Simulation summary

r²SCAN with HSE06 band edges gives a F dopant on an O site (F$_{\mathrm{O}}$) in CsYSe$_2$O$_8$ (P$\bar{3}$m1, #164) (Wyckoff position 2d (1/3, 2/3, 0.09), in equilibrium with the host's decomposition products) (remark: The perfect crystal gains by a distortion that a defect or a carrier set off in another calculation, so it is probably unstable at 0 K, and these numbers are for the undistorted form) an energy of formation for net charge +1 with the electron chemical potential at the VBM of -1.16 eV, an energy of formation for net charge 0 with the electron chemical potential at the VBM of 1.11 eV and an energy of formation for net charge -1 with the electron chemical potential at the VBM of 4.59 eV.
r²SCAN+rVV10 gives MgIn2N2 (P63/mmc) a magnetic moment of 0.0 μ_B/atom.
r²SCAN+rVV10 gives Ni$_2$IrSe$_6$ (nickel iridium selenide) (C2/m, #12) a density of states at the Fermi energy of 0.25 per eV per atom.
r²SCAN with spin–orbit coupling gives electron carriers in Sr$_3$InP$_3$ (strontium indium phosphide) (Pnma, #62) a peak τ-scaled power factor σS²/τ at room temperature under the constraint abs(S) ≥ 100 μV K⁻¹ of 6.1 ×10¹⁰ W/(m K² s).
r²SCAN+rVV10 shifted to the HSE06 gap predicts that YAlTe3 (Ama2) has a RI at 589 nm (along a) of 3.19, a refractive index at 589 nm for light polarized along b of 2.88 and a refractive index n$_c$ at 589 nm of 3.19.
r2SCAN gives SrCeAg$_2$F$_8$ (strontium cerium silver fluoride) (Pmmm, #47) an average net Bader charge per Ag atom of 0.85 e, an average net Bader charge per Sr atom of 1.73 e, an average net Bader charge per Ce atom of 2.63 e and an average net Bader charge per F atom of -0.76 e.
r2SCAN gives Pr$_4$O$_4$Se$_3$ (Amm2, #38) a Pr phonon band center of 138 cm⁻¹, an O phonon band center of 392 cm⁻¹ and a Se phonon band center of 127 cm⁻¹.
r²SCAN+rVV10 predicts that PbS2 (Pnnm) has an electron mass parallel to the c-axis of 0.49 m_0, a m$_e$*[010] of 0.68 m_0 and an a-axis electron effective mass of 0.69 m_0.
r²SCAN+rVV10 gives Ni(BrO$_4$)$_2$·6H$_2$O (P$\bar{3}$, #147) a Br quadrupolar coupling magnitude of 1.67 MHz and a highest Br NQR frequency of 0.835 MHz.
HSE06 predicts that an Al dopant on a Be site (Al$_{\mathrm{Be}}$) in BeZnGe$_2$N$_4$ (I$\bar{4}$, #82) has a (+/0) CTL above the VBM of 3.79 eV and a (+/0) CTL below the CBM of 0.04 eV.
r²SCAN+rVV10 gives V$_2$O$_5$ (vanadium oxide) (Pnma, #62) (remark: without LO-TO splitting) an ω$_{max}$(Γ) of 1103 cm⁻¹. As measured, V2O5 (Pmmn) has a highest zone-centre phonon of 992 cm⁻¹ (Raman spectroscopy).
r²SCAN+U gives Ba$_2$CeNbO$_6$ (barium cerium niobium oxide) (I4/m, #87) an energy above the convex hull of 0.0 meV/atom and a calculated density of 6.28 g cm⁻³.
r2SCAN gives Mo2IrPd (Pmm2) a density of states at the Fermi energy of 0.63 per eV per atom.
r2SCAN gives RbLaCu$_2$F$_8$ (rubidium lanthanum copper fluoride) (I422, #97) a magnetic moment of 0.0 μ_B/atom.
r²SCAN+rVV10 gives ZnAl$_2$Se$_4$ (zinc aluminum selenide) (Pm, #6) an electron mass 21° off the c-axis of 0.18 m_0, a m$_e$*[010] of 0.19 m_0 and an electron effective mass m* along a direction tilted 21° from the reciprocal axis a* of 0.22 m_0.
r2SCAN predicts that the (0 0 1) face of Zr-Fe-Ir compound ZrFeIr (Imma, #74) has a work function of 3.7 eV.
r2SCAN predicts that Sr2YTaO6 (P21/c) has a κ$_L$ along a at room temperature (BTE, r2SCAN) of 3.02 W/m-K, a κ$_{lat}$,b (300 K, BTE, r2SCAN) of 3.00 W/m-K, a lattice thermal conductivity along the c axis at room temperature (BTE, r2SCAN) of 3.18 W/m-K, a cutoff MFP giving half of the total lattice thermal conductivity at room temperature by the BTE with the r2SCAN meta-GGA of 25.0 nm, an average lattice thermal conductivity κ$_L$ at room temperature without isotope scattering (Boltzmann transport equation, r2SCAN) of 3.11 W/m-K and a Γ$_{4ph}$/Γ$_{total}$ of heat-carrying phonons at room temperature (r2SCAN, BTE) of 11.2 %.
SevenNet-0+D3(BJ) (machine-learned potential) gives HfTiGe2O8 (Cm) a lowest ω$_{opt}$(Γ) (< 0 if imaginary) of 87.13 cm⁻¹.
r²SCAN+U+rVV10 gives the (0001) surface of CdCl2-type NiI2 (R-3m) (ending in I over Ni) an energy per unit area to cleave the crystal of 16.1 meV/Å² and a mean in-plane tensile surface stress of 0.0 N/m.
optB88-vdW predicts that Al$_3$In$_3$As$_2$Sb$_4$ (P3m1, #156) has an E$_f$ of -0.2 eV per atom.
r²SCAN with HSE06 band edges gives a K vacancy defect (Vac$_{\mathrm{K}}$) in KAgO (potassium silver oxide) (I4/mmm, #139) (remark: further charges may be stable) a N$_{unpaired}$ (q = 0) of 1 and a N$_{unpaired}$ (q = -1) of 0.00.
r2SCAN gives the Y-Sc-Pt compound YSc$_2$Pt$_3$ (P4/mmm, #123) a bulk elastic modulus of 139 GPa.
TASK gives SeO$_2$ (Pmc2$_1$, #26) (biaxially strained by +1.5% in the (100) plane) an optical absorption threshold at 10 per micron of 5.129 eV, an optical reflectivity at a wavelength of 589 nm of 9.860 %, a n(589 nm) of 1.915, an optical extinction coefficient at a wavelength of 589 nm of 0.000, a n(193 nm) of 2.151 and an optical extinction coefficient at a wavelength of 193 nm of 1.016. Experiment gives unstrained SeO2 (P42/mbc) a refractive index of 1.76 (at 589 nm).
r2SCAN gives the La-Sc compound LaSc (P4/mmm, #123) a hyperbolic window width of 0.00 eV and an average interband contribution to Im(ε) in the 800–2500 nm range of 37.